Q: What does r²SCANh+SOC give for hexagonal cadmium(II) telluride (+2% biaxial strain in the (11-20) plane)?
A: The computed band gap is 1.3 eV.
Experiment gives CdTe (P63mc) a band gap of 1.47 eV (film, UV-Vis absorption).

Q: What does DD-r²SCANH with spin-orbit coupling give for Hg2SnSiP4 in I-4?
A: The computed band gap is 1.1 eV.

Task: estimate the LAK result for CaLa2Ru in P4/mmm.
Answer: computed band gap 0.0 eV

Task: estimate the GW (G0W0@r²SCAN) result for wurtz-kesterite SnZnLi2S4 (start: r²SCAN).
Answer: computed band gap 4.0 eV
In the lab, it shows a band gap of 2.87 eV (powder, diffuse reflectance).

Task: estimate the r²SCAN+U result for MnTiS3O12 in R3c.
Answer: computed band gap 1.9 eV

Q: What does DFT-r2SCAN give for AgRuCa2N in P4/mmm?
A: The computed band gap is 0.0 eV.

Q: What does DFT-HSE06 give for Cu2TmDyO4 in P-3m1 (remark: 4f levels left out)?
A: The computed band gap is 4.0 eV.

Q: What does DFT-HSE06 give for Al2CaKF9 in C2221?
A: The computed band gap is 9.8 eV.

Q: What does HSEsol give for bismuth triselenide in P21/m?
A: The computed band gap is 1.5 eV.
Experimentally, Bi2Se3 (tetradymite, R-3m) has a band gap of 0.27 eV (298 K).

Q: What does DFT-r2SCAN give for IrCoCrW in Pmmm?
A: The computed band gap is 0.0 eV.

Task: estimate the DFT-HSE06 result for KFeAlH6 in P312 (on the lattice of KOsAlH6).
Answer: computed band gap 3.5 eV

Q: What does DFT-HSE06 give for NiTiSrAs2 in I-4m2 (remark: doubtful)?
A: The computed band gap is 0.5 eV.

Q: What does DFT-HSE06 give for ZrIn2S3 in P21/m?
A: The computed band gap is 0.3 eV.

Q: What does DFT-HSE06 give for V3CuO8 in Cm?
A: The computed band gap is 0.4 eV.

Q: What does DFT-HSE06 give for NdCrTeO6 in P-31c (remark: 4f levels left out)?
A: The computed band gap is 4.5 eV.

Q: What does DFT-HSE06 give for Ca3Ag3Mg4F17 in Pmc21?
A: The computed band gap is 4.5 eV.

Q: What does rev-vdW-DF2 give for SnSbSe in Pmn21?
A: The computed band gap is 0.0 eV.

Q: What does DFT-r2SCAN give for ordered Zr0.5Ti0.5Zn2 in F-43m (+2.25% biaxial strain in the (001) plane)?
A: The computed band gap is 0.0 eV.

Q: What does B3LYP give for Ca12Al14O33 in I-4 (on the r2SCAN structure)?
A: The computed band gap is 3.5 eV.
Experiment gives Ca12Al14O33 (I-43d) a band gap of 6.5 eV (undoped insulator, to cage conduction band).

Task: estimate the HSE12s+SOC result for GaCo2Ge2 in P-3m1.
Answer: computed band gap 0.0 eV

Q: What does DFT-HSE06 give for LaGeS in P4/nmm?
A: The computed band gap is 0.0 eV.

Task: estimate the LC-ωPBE result for Zn4SSe2Te in Amm2.
Answer: computed band gap 6.5 eV

Task: estimate the DD-PBE0 result for α-N in Pa-3.
Answer: computed band gap 14.7 eV
In the lab, N2 (Pa-3) shows an optical gap of 8.5 eV (film, 6 K, VUV absorption).

Task: estimate the DFT-HSE06 result for α-PbO in P4/nmm.
Answer: computed band gap 1.9 eV
As measured, it has a band gap of 1.9 eV (tetragonal alpha-PbO, optical measurement).

Q: What does DFT-HSE06 give for BeCdTe2 in Pmn21?
A: The computed band gap is 2.3 eV.

Task: estimate the DFT-r2SCAN result for Zn3O in P3.
Answer: computed band gap 0.0 eV

Q: What does DFT-HSE06 give for NpIBr3 in Pmma?
A: The computed band gap is 1.7 eV.

Q: What does DFT-HSE06 give for Nb2VTiN2 in Imm2?
A: The computed band gap is 0.0 eV.

Q: What does DFT-HSE06 give for Ag4TeO5 in C2/c?
A: The computed band gap is 1.0 eV.

Q: What does DFT-HSE06 give for YLa2K3Se6 in C2/m?
A: The computed band gap is 2.9 eV.

Task: estimate the HSEsol result for spinel cobalt(II,III) sulfide.
Answer: computed band gap 1.6 eV

Q: What does GW (G0W0@HSE06) give for calcium pyrotantalate in Fd-3m?
A: The computed band gap is 4.9 eV.